Computed values

* Sr$_2$ScNbO$_6$ (space group C2/m): SCAN0 calculated smallest direct gap 5.664 eV
* Zn3In2O6 (space group R3m), +3% biaxial strain in the (0001) plane, other dimensions held: r2SCAN frequency of the lowest Γ-point optical mode (negative values denote imaginary frequencies) 56.97 1/cm
* CsAgTiF$_6$ (space group P312): r2SCAN enthalpy of formation -3.05 eV per atom
* AuCl (space group I4$_1$/amd): r²SCAN+rVV10 shifted to the HSE06 gap calculated absorption threshold measured from the band-gap energy 0.07 eV, photon energy hν at the 10 per micron onset of direct absorption 3.25 eV, α$_{dir}$(589 nm) 0.00 per μm, η$_{max}$ of an ideal 0.5 μm thick solar cell (direct transitions only) 17.0 %
* Y$_2$Sc$_3$Rh$_2$(100) surface (space group C2/m), Sc-terminated, with Sc and YRh beneath and, on the other side, Sc-terminated, with YRh beneath: r2SCAN mean surface energy γ 1.10 J m⁻², tensile surface stress averaged over both faces and all in-plane directions 0.7 N/m
* PdPt7Bi2P2 (space group I4/mmm): r2SCAN occupation n_6p per Bi atom 3.0, Bi 6p-band center vs. E$_F$ (occupied states) -3.52 eV, occupation n_3p per P atom 3.4, P 3p-band center vs. E$_F$ (occupied states) -5.25 eV
* Ca$_2$MgMn$_2$O$_8$·2H$_2$O (space group P$\bar{1}$): r²SCAN+U largest sphere-integrated spin magnetic moment 1.54 μB
* Cs$_2$CeTm$_2$S$_6$ (space group C2/m): r²SCAN+rVV10 avg. Bader vol. (Cs) 37.1 Å³, avg. Bader vol. (Ce) 18.3 Å³, avg. Bader vol. (Tm) 14.5 Å³, avg. Bader vol. (S) 32.8 Å³
* Zn(N$_3$)$_2$ (space group C2), p-type transport: r²SCAN with spin–orbit coupling thermoelectric power (TEP) at 600 K with doping of 1e+18 per cubic centimetre 724 μV K⁻¹, thermoelectric power (TEP) at 600 K with doping of 1e+19 per cubic centimetre 526 μV K⁻¹, thermoelectric power (TEP) at 600 K with doping of 1e+20 per cubic centimetre 332 μV K⁻¹, thermoelectric power (TEP) at 600 K with doping of 1e+21 per cubic centimetre 162 μV K⁻¹
* Dy$_2$YPbB (space group P4/mmm): Meep, on r²SCAN extinction ratio of the wire grid at 365 nm 40.1 dB, pass-axis transmittance of the wire grid at 365 nm 64 %
* Fe$_6$Co$_2$Pt$_3$Ni (space group Amm2), biaxially strained by +0.75% in the (100) plane: SevenNet-l3i5 (machine-learned potential) strain energy 0.989 meV per atom, average in-plane stress (σ$_{xx}$ + σ$_{yy}$)/2 (tensile > 0) 1.612 GPa
* Cs$_2$W$_3$O$_9$(TeO$_3$) (space group P6$_3$): rev-vdW-DF2 length of lattice vector a 7.372 Å, c lattice constant 12.366 Å; vs observed: a = 7.328, c = 12.408 Å (296 K, diffraction)
* Ru$_2$Ge$_3$(010) surface (space group Pbcn), Ru-terminated, with RuGe$_2$ beneath: r2SCAN displacement of surface ruthenium atoms away from the middle of the slab -0.15 Å
* Eu2NiCuAs2 (space group P-6m2): PBEsol+SOC magnetization M 2.22 μ_B/atom
* YRuCo2Ga4 (space group R-3m), Zn substituting for Ga (13-fold site), 1 in 16: HSE06 substitution energy 0.78 eV
* Gd3YO6 (space group R-3), at 600 K: r2SCAN frequency at which the normalised accumulated lattice thermal conductivity for 100 nm crystallites reaches 50% 63 1/cm, frequency at which the normalised accumulated lattice thermal conductivity for 100 nm crystallites reaches 90% 141 1/cm